[DFT (r2SCAN)] CoNi14As (Amm2, No. 38): As 4p orbital occupancy per atom = 3.8, arsenic 4p band centre (filled states only, Fermi level at zero) = -5.97 eV
[DFT (r2SCAN)] TaMnFeGe (F-43m, No. 216), 57Fe nuclear gamma resonance (NGR) spectrum: Fe isomer shift relative to α-Fe = 0.24 mm/s, Fe quadrupole splitting = 0.00 mm/s
[AM05] delafossite copper gallium oxide: calculated band-gap energy = 0.96 eV; vs lab value: band gap 2.55 eV (powder, optical absorption)
[r2SCAN+rVV10] Ag3CuIn4Te8 (P-4): bandgap calculated with spin–orbit coupling (SOC) = 0.32 eV
[DFT (r2SCAN)] Mg8RuAg2 (C2/m): ε′(633 nm) = -12, imaginary part of the dielectric function at 633 nm = 20
[r2SCAN+rVV10] Te3Cl2 (tritellurium dichloride) (P2_1/c, No. 14): G-modulus = 11.8 GPa, Young's modulus of elasticity = 29.5 GPa, transverse contraction ratio = 0.24, mass per unit volume = 4.88 g/cm³, bulk modulus −V(∂P/∂V) = 18.5 GPa, universal anisotropy index A^U = 0.67; vs lab value: density 4.9 g/cm³ (pycnometry)
[DFT (r2SCAN)] LiZrRuSb (F-43m, No. 216): energy above hull (E_hull) = 28 meV/atom, E_coh per atom = 4.73 eV per atom, mass per unit volume = 8.05 g/cm³, DFT+SOC formation energy = -0.698 eV per atom
[DFT (PBEsol)] TiSiO4 (titanium orthosilicate) (Pmmm, No. 47): volume = 9.2 Å^3/atom
[PET-MAD-S 1.6+D3(BJ) (machine-learned potential)] ordered Mg0.25Cd0.25Zn0.5Se (I-42m, No. 121): incompressibility = 56 GPa
[DFT (r2SCAN)] Hf3PtCu2Zn3 (P-62m, No. 189): volume-specific absorption cross-section σ_abs/V of a small sphere in H₂O (400–700 nm) = 17 μm²/μm³, volume-specific absorption cross-section σ_abs/V of a small sphere in H₂O (700–1350 nm) = 6.1 μm²/μm³
[r2SCAN+rVV10] Pm-3m TbHg(100) on Pnma CsPbBr3(010): minimum atom–atom distance between film and substrate = 2.84 angstrom, potential step due to the interface dipole = -1.15 eV
[r2SCAN+rVV10 and r2SCAN] AlPSe4 (P-42c, No. 112): Frohlich constant for electrons = 0.757, electron polaron binding energy Ep = 27 meV, m*_pol (electron) = 0.94 m_0, Fröhlich electron-phonon coupling parameter for holes = 0.782, binding energy E_pol of a hole polaron = 28 meV, effective mass of the hole polaron = 1.0 m_0
[DFT (r2SCAN)] Ta2PtCu (Pmm2, No. 25): absorptive part of the interband relative permittivity at 0.5 eV = 63, absorptive part of the interband relative permittivity at 0.75 eV = 44, absorptive part of the interband relative permittivity at 1 eV = 29, absorptive part of the interband relative permittivity at 1.25 eV = 29, absorptive part of the interband relative permittivity at 1.5 eV = 23, absorptive part of the interband relative permittivity at 2 eV = 22
[r2SCAN+rVV10] (NF3)2·HF (C2, No. 5): volume = 12.7 Å^3/atom
[r2SCAN+U] Fr2KU2Si4O14 (Cmmm): volume = 16.7 Å^3/atom
[r2SCAN+rVV10 with HSE06 band edges] AgGaP2Se6 (P-31c), As on Se's site: FWHM at 300 K of the luminescence from hole capture by a centre of charge -1 = 0.26 eV
[an optimally tuned hybrid with spin-orbit coupling] Na2AgSb (Cmcm, No. 63): calculated band-gap energy = 1.23 eV
[DFT (r2SCAN)] AgC2N3 (Pnma), -2% uniaxial strain along [001]: lowest q = 0 optical phonon frequency ν_opt (minus sign if imaginary) = -34.66 cm^-1, mean clamped-ion dielectric constant = 3.443, zero-frequency electronic refractive index (directional average) = 1.855
[r2SCAN with spin–orbit coupling] Sr2Mn2CuAs2O2 (I-4m2): orbital contribution to the As magnetic moment with spins oriented along the a axis = 0.003 Bohr magnetons
[DFT (r2SCAN)] CaZn8 (I4/mmm): R at λ = 450 nm = 78 %, R at λ = 550 nm = 80 %, R at λ = 633 nm = 83 %, R at λ = 650 nm = 83 %
[DFT (r2SCAN)] RaMgPH (P3m1): energy above hull (E_hull) = 0.0 meV/atom, E_coh per atom = 3.10 eV per atom, mass per unit volume = 5.12 g/cm³, DFT+SOC formation energy = -0.874 eV per atom
[DFT (r2SCAN)] LiBC (lithium borocarbide) (F-43m, No. 216): incompressibility = 216 GPa
[DFT (r2SCAN)] wurtzite AlN (P63mc), B on Al's site next to O on N's site: E_rel (lowest found at r = 3.08 Å, q = +1, zero at the nearest pair) = 0.76 eV, E_rel (lowest found at r = 3.64 Å, q = +1, zero at the nearest pair) = 0.82 eV, E_rel (lowest found at r = 4.37 Å, q = +1, zero at the nearest pair) = 0.86 eV
[DFT (r2SCAN)] Cd2Ga2Se5 (P21): magnetic moment = 0.00 μ_B/atom